First-principles data

Compound & Symmetry & Theory & Remark & Result & measured \\
\hline
Tl2PmP2S7 & No. 12 & HSE & 4f levels left out & theoretical direct gap Eg^dir 3.04 eV; theoretical E_gap with SO coupling 2.99 eV; theoretical direct gap Eg,dir with spin-orbit coupling included 3.00 eV & - \\
Ba2Sc2O5 & No. 15 & r²SCAN & - & theoretical direct gap Eg^dir 3.90 eV & - \\
Rb2TmInI6 & No. 148 & HSE & 4f levels left out & theoretical direct gap Eg^dir 3.26 eV; theoretical E_gap with SO coupling 3.13 eV; theoretical direct gap Eg,dir with spin-orbit coupling included 3.14 eV & - \\
InTi5Te8 & No. 12 & HSE & - & theoretical direct gap Eg^dir 0.19 eV & - \\
Cs2RbGa9 & No. 119 & HSE & - & theoretical direct gap Eg^dir 0.75 eV; theoretical E_gap with SO coupling 0.52 eV & - \\
α-V2O5 & No. 59 & BEEF-vdW & - & theoretical direct gap Eg^dir 2.35 eV & smallest direct gap = 2.3 eV (powder, diffuse reflectance) \\
Sr2PdO4 & No. 55 & HSE & - & theoretical direct gap Eg^dir 2.41 eV; theoretical E_gap with SO coupling 2.16 eV & - \\
CsCd2NpBr8 & No. 147 & HSE & - & theoretical direct gap Eg^dir 3.37 eV & - \\
NiMn2I6 & No. 12 & HSE & - & theoretical direct gap Eg^dir 2.33 eV; theoretical E_gap with SO coupling 2.17 eV & - \\
LaTa7O19 & No. 188 & HSE & - & theoretical direct gap Eg^dir 4.72 eV; theoretical E_gap with SO coupling 4.59 eV; theoretical direct gap Eg,dir with spin-orbit coupling included 4.63 eV & - \\
C18H26N4NiO4 & No. 2 & HSE & - & theoretical direct gap Eg^dir 4.55 eV & - \\
Zn2GeO4 & R-3 & HSE & - & theoretical direct gap Eg^dir 4.10 eV & band gap = 4.68 eV \\